Measured properties

- CaMg(CO3)2 (R-3, relative to tetramethylsilane, by magic-angle-spinning NMR, on a natural sample, for C): NMR chemical shift (lab-measured) 167.7 ppm
- NaH (Fm-3m, relative to tetramethylsilane, by solid-state NMR, on a commercial sample of 95% purity, for H): NMR chemical shift (lab-measured) 3.7 ppm
- Li2CO3 (C2/c, relative to aqueous LiCl, for Li): NMR chemical shift (lab-measured) 0.11 ppm
- SiO2 (P3221, relative to tetramethylsilane, by magic-angle-spinning NMR, for Si): NMR chemical shift (lab-measured) -108 ppm
- ZnF2 (P42/mnm, relative to CFCl₃, by magic-angle-spinning NMR, for F): NMR chemical shift (lab-measured) -200.7 ppm